We ran HSE06+D3 on Ga2Al2In2Te5Se (Cm) (+4.5% uniaxial strain along [010]) and found that its theoretical min. direct gap is 1.328 eV, its E_strained − E_unstrained is 10.74 meV atom⁻¹ and its σ (uniaxial, tension positive) is 2.394 GPa.
We ran HSE12s on SnBeLi2S4 (I-4) (on the lattice of Li2BeSnSe4) and found that its theoretical min. direct gap is 3.440 eV.
We ran LDA on C9H5N (P-1) (at 4 GPa) and found that its theoretical min. direct gap is 2.734 eV.
When ordered Ga0.5Al0.5Sb (R3m) is calculated with HSE12s, the theoretical min. direct gap is 1.015 eV.
We ran LDA on Cs2LiYI6 (Fm-3m) (+2% uniaxial strain along [110], other dimensions held) and found that its theoretical min. direct gap is 2.874 eV.
We ran r2SCAN on ScNaCs2H6 (Fm-3m) and found that its theoretical min. direct gap is 3.334 eV.
We ran HSE06 on Ca4O2TeSe (Amm2) and found that its theoretical min. direct gap is 2.383 eV and its median of the energy distribution of optical transitions is 6.538 eV.
We ran mBJ on ordered Si1.5Ge0.5C3 (Cm) (+2.4% uniaxial strain along [100], other dimensions held) and found that its theoretical min. direct gap is 1.679 eV.
We ran HSE06+D3(BJ) on ZnBeS2 (P-4m2) and found that its theoretical min. direct gap is 4.166 eV.
When V2HfBaO8 (P-3m1) is calculated with TPSSh, the theoretical min. direct gap is 4.121 eV.
We ran HSE06+D3 on HfS2 (R-3m) (+1% uniaxial strain along [0001], other dimensions held) and found that its theoretical min. direct gap is 2.958 eV, its E_strained − E_unstrained is 0.007 meV atom⁻¹ and its σ (uniaxial, tension positive) is 0.198 GPa.
When nitrogen (N) (R-3c) (+1.2% shear strain between [1-100] and [11-20]) is calculated with GW (G0W0 from r2SCAN), the theoretical min. direct gap is 13.65 eV. Experiment gives N2 (Pa-3) an optical gap of 8.5 eV (film, 6 K, VUV absorption).
We ran r2SCAN on ordered Hf0.75Zr0.25O2 (P-4m2) (-3% biaxial strain in the (110) plane, other dimensions held) and found that its theoretical min. direct gap is 4.864 eV.
We ran r2SCAN+D3(BJ) on C9H8INO2S (P-1) (at 3 GPa) and found that its theoretical min. direct gap is 2.976 eV.
We ran DD-RSH-CAM on SiO2 (Cc) (+1.5% shear strain between [010] and [001]) and found that its theoretical min. direct gap is 10.88 eV. Measurements on unstrained SiO2 (P42/mnm) find an optical gap of 8.75 eV (single crystal, 290 K, optical absorption threshold).
We ran HSE06 on HfPb2O4 (I4/mmm) (at 12 GPa) and found that its theoretical min. direct gap is 2.738 eV.
We ran DD-PBE0+SOC on cadmium silicon phosphide chalcopyrite and found that its theoretical min. direct gap is 1.891 eV. In experiments on it, the smallest direct gap is 2.75 eV (chalcopyrite, 300 K, electroreflectance).
We ran DD-r2SCANH on Ba3Lu4O9 (R3) (+0.75% uniaxial strain along [1-100]) and found that its theoretical min. direct gap is 6.038 eV. Experimentally, unstrained Ba3Lu4O9 (R3) has a band gap of 5.64 eV (powder, diffuse reflectance).
We ran HSE06 on RhScH6 (R-3m) and found that its theoretical min. direct gap is 1.359 eV.
When TiBaN2 (I-42d) is calculated with HSE06, the theoretical min. direct gap is 2.793 eV.
We ran SCAN0 on tetragonal lanthanum vanadate (+3% uniaxial strain along [001], other dimensions held) and found that its theoretical min. direct gap is 5.511 eV.
We ran r2SCAN on Zn3Cd2S2Se3 (Imm2) (+1.5% biaxial strain in the (001) plane, other dimensions held) and found that its theoretical min. direct gap is 1.415 eV.
When the (100) surface of Al6AsSb5 (C2) (6.4 Å film) is calculated with HSE12, the theoretical min. direct gap is 0.875 eV.
We ran TM on BaSbAsO6 (P312) and found that its theoretical min. direct gap is 3.462 eV.